First ionization potential
- Tl: 6.11 eV
- Pb: 7.42 eV
- Bi: 7.29 eV
- Po: 8.42 eV